MgSnN2 (Pmc21)
functional: DFT (r2SCAN)
r2SCAN starting-point direct band gap: 1.47 eV
observed: MgSnN2 (alloy, Fm-3m): band gap = 2.3 eV

chalcopyrite copper thiogallate
functional: DFT (r2SCAN)
r2SCAN starting-point direct band gap: 1.22 eV
observed: band gap = 2.5 eV (chalcopyrite, 298 K)

RbWOCl5 (P1)
functional: DFT (r2SCAN)
r2SCAN starting-point direct band gap: 1.68 eV

bismuth(III) bromide (R-3c)
functional: DFT (r2SCAN)
r2SCAN starting-point direct band gap: 2.26 eV

Sr2NiTiO6 (Fm-3m)
functional: DFT (r2SCAN)
r2SCAN starting-point direct band gap: 0.59 eV